Crystal; Space group; Case; Method; Remark; Result; measured
tetragonal CuAg3S2; I41/a, no. 88; -; DFT (r2SCAN); -; "Cu–S nearest-neighbor distance 2.16 angstrom; Ag–S nearest-neighbor distance 2.44 angstrom"; -
triclinic V4MgCu3O14; P1, no. 1; -; DFT (r2SCAN); -; "energy above hull (E_hull) 4 meV/atom; E_coh 5.37 eV atom⁻¹; density 3.64 g/cc"; -
monoclinic YCl4; C2/m, no. 12; -; r2SCAN+rVV10; -; "electron m* at 5° relative to [10−1] 1.1 m_e; electron m* at 5° relative to [101] 8.0 m_e"; -
hexagonal MoN2; P-6m2, no. 187; -; AFQMC on cohesion (with the RPA's size correction); -; "auxiliary-field QMC cohesive energy E_coh 5.75 eV atom⁻¹; correlation share of E_coh 79 %"; -
orthorhombic Ga2IrSc (110) surface; Cmcm, no. 63; 7.7 Å thin film; DFT (r2SCAN); -; "mean nearest-neighbor separation 2.522 angstrom; height difference between the highest and lowest nuclei in the film 6.374 angstrom; shortest nearest-neighbor distance 2.482 angstrom"; -
orthorhombic BaGe2O5; Cmce, no. 64; H interstitial (H_i); r2SCAN with HSE06 band edges; further charges may be stable; "(+/-) CTL above the VBM 3.88 eV; (+/-) CTL below the CBM 0.03 eV"; -
triclinic C14H9O10S2Yb; P-1, no. 2; -; r2SCAN+rVV10; -; "stiffness coefficient c11 42.3 GPa; stiffness coefficient c12 19.6 GPa; stiffness coefficient c13 21.6 GPa; stiffness coefficient c22 86.5 GPa; stiffness coefficient c23 30.5 GPa; stiffness coefficient c33 66.8 GPa"; -
Ba8Bi4OF2; I4/mmm; -; r2SCAN+rVV10 shifted to the HSE06 gap; -; "refractive index extrapolated to infinite wavelength 2.81; ion-clamped dielectric constant 7.89; refractive index at 589 nm 3.33; static electronic birefringence 0.105; optical anisotropy Δn (589 nm) 0.037; direct optical absorption onset E_onset at 1 μm⁻¹ 1.32 eV"; -
rhombohedral Ga2Zn2Pt2Sc; R-3m, no. 166; -; DFT (r2SCAN); -; bulk modulus 134 GPa; -
BaAgGa11; C2/m; -; DFT (r2SCAN); -; "5d-projected local density of states at the Fermi level per eV per barium atom 0.30; 4d-projected local density of states at the Fermi level per eV per silver atom 0.066; 4s-projected local density of states at the Fermi level per eV per gallium atom 0.099; 4p-projected local density of states at the Fermi level per eV per gallium atom 0.25"; -
V6Au2CN; P4/mmm; -; DFT (r2SCAN); -; E_f -0.56 eV atom⁻¹; -
orthorhombic TiPoO4; Pnna, no. 52; -; r2SCANh; -; E_f -2.18 eV atom⁻¹; -
orthorhombic GaNaH4 (100) surface; Cmcm, no. 63; -; DFT (r2SCAN); -; γ_surf 0.11 J/m2; -
amorphous Si–Na–Al–O (17.2 at.% Si, 13.4 at.% Na, 11.3 at.% Al and 58.1 at.% O); -; -; r2SCAN+rVV10; a learned potential made the glass; "density 2.404 g/cc; E-modulus 53.280 GPa; cation coordination number (mean) 4.383; mean bond length 1.966 angstrom; formation energy -2.884 eV atom⁻¹"; -
tetragonal InTaHf2; P4/mmm, no. 123; -; DFT (r2SCAN); -; "5d-projected local density of states at the Fermi level per eV per hafnium atom 0.72; 5d-projected local density of states at the Fermi level per eV per tantalum atom 1.16; 5s-projected local density of states at the Fermi level per eV per indium atom 0.014; 5p-projected local density of states at the Fermi level per eV per indium atom 0.37"; -
tetragonal TiPbO4; I41md, no. 109; -; DFT (r2SCAN); -; "Bader volume averaged over Pb sites 13.5 Å³; Bader volume averaged over Ti sites 7.1 Å³; Bader volume averaged over O sites 13.1 Å³"; -
Cs4La3YO8; R-3m; -; r2SCAN shifted to the HSE06 gap; -; "RI at 589 nm (polarization ⊥ c) 1.97; index of refraction along c at a wavelength of 589 nm 1.91"; -
triclinic KSnSO4F; P-1, no. 2; -; r2SCAN+rVV10; -; mean atomic volume 15.8 Å3/atom; volume = 16.49 Å³/atom (diffraction)
rhombohedral K2PbS2O8; R-3m, no. 166; -; DFT (r2SCAN); -; "K/G 2.11; longitudinal sound velocity 4.23 km/s; shear sound velocity 2.28 km/s; mean sound velocity vm 2.54 km/s; Debye temperature 314 K; minimum lattice thermal conductivity 0.84 W/(m K)"; -
Ba3Zr2O7; I4/mmm; Zr vacancy; r2SCAN with HSE06 band edges; further charges may be stable; "E_ZPL (electron capture, initial charge -3) 2.74 eV; relaxation energy E_rel (electron capture, initial charge -3) 0.85 eV; avg. phonon energy (e⁻ capture at q = -3) 37 meV; lower-bound Huang-Rhys factor for capture of an electron by the defect with charge -3 23.0; classical barrier for nonradiative electron capture in the -3 charge state 1.05 eV; free-to-bound emission peak (radiative electron capture, initial q = -3) 1.89 eV"; -
Sr4TiTa3O12; P4/mmm; wavelength: 633, thickness: 10; DFT (r2SCAN); -; "minimum plasma energy over polarizations 2.60 eV; principal plasma energy ratio ħω_p,mid/ħω_p,max 0.62; energy width ΔE of the transparent range above the lowest plasmon resonance 2.75 eV; reflectance R at λ = 633 nm 66 %; localized surface plasmon resonance quality factor −ε1/ε2 at 633 nm 2.17; L* 40"; -
AlAsS4; I-4; -; DFT (r2SCAN); -; "softest optical mode frequency at q = 0 (negative if unstable) 99.72 cm-1; directionally averaged lattice thermal conductivity κL at 300 K 6.316 W/(m K); phonon thermal conductivity perpendicular to the c-axis at 300 K 5.627 W/(m K); lattice thermal conductivity in the c direction at 300 K 7.696 W/(m K); mean phonon thermal conductivity κph at 300 K, excluding phonon-isotope scattering 6.354 W/(m K)"; -
monoclinic SiSeS; P21/c, no. 14; Fe at the Si position (Fe_Si); hybrid DFT (HSE06); -; "(+/0) CTL above the VBM 0.00 eV; (+/0) CTL below the CBM 3.69 eV; (0/-) CTL above the VBM 0.90 eV; (0/-) CTL below the CBM 2.80 eV; (-/2-) CTL above the VBM 2.84 eV; (-/2-) CTL below the CBM 0.85 eV"; -
rhombohedral GdNaTeS; R3m, no. 160; -; r2SCAN+rVV10 shifted to the HSE06 gap; -; "calculated absorption threshold measured from the band-gap energy 0.54 eV; direct optical absorption onset E_onset at 10 μm⁻¹ 2.76 eV; optical absorption coefficient for vertical transitions at a wavelength of 589 nm 0.00 per μm; limiting efficiency of a 0.5-micrometre-thick solar cell based on the direct absorption spectrum 10.3 %"; -